Laboratory data

Researchers measured FeCo2Si (Fm-3m, Z = 4) and found that its unit cell volume is 181.1 Å³, or 11.32 Å³ per atom.

Researchers measured EuCd2As2 (trigonal CaAl2Si2-type, P-3m1, Z = 1, powder XRD) and found that its unit cell volume is 125.1 Å³, or 25.02 Å³ per atom.

When Ca(BeP)2 (P-3m1, 5 atoms per cell, Guinier X-ray powder diffraction) is measured, the unit cell volume is 81.31 Å³, or 16.26 Å³ per atom.

When Ti(FeGe)6 (P6/mmm, Z = 1, 300 K, powder neutron diffraction) is measured, the unit cell volume is 173.8 Å³, or 13.37 Å³ per atom.

When LaCu3Ru4O12 (Im-3, Z = 2, 295 K, powder X-ray diffraction) is measured, the unit cell volume is 418 Å³, or 10.45 Å³ per atom.

When ThS2 (Pnma, 12 atoms per cell, diffraction) is measured, the unit cell volume is 267.1 Å³, or 22.25 Å³ per atom.

Researchers measured C2H6AlBr3Te (Pbcm, Z = 4, single crystal, 100 K, single-crystal X-ray diffraction) and found that its unit cell volume is 943 Å³, or 18.13 Å³ per atom.

When Li2BaGeSe4 (tetragonal, I-42m, Z = 2) is measured, the unit cell volume is 404.4 Å³, or 25.28 Å³ per atom.

Researchers measured GdMn2 (MgCu2 type, Fd-3m, 24 atoms per cell, X-ray diffraction) and found that its unit cell volume is 462.2 Å³, or 19.26 Å³ per atom.

When LiGaSiO4 (R3, hexagonal axes, 126 atoms per cell, diffraction) is measured, the unit cell volume is 1466 Å³, or 11.64 Å³ per atom.

Researchers measured NdSb (Fm-3m, 8 atoms per cell, quoted from the neutron study of Wakabayashi and Furrer 1976) and found that its unit cell volume is 253.4 Å³, or 31.67 Å³ per atom.

When Ni3Pt (Pm-3m, Z = 1, 295 K) is measured, the unit cell volume is 48.47 Å³, or 12.12 Å³ per atom.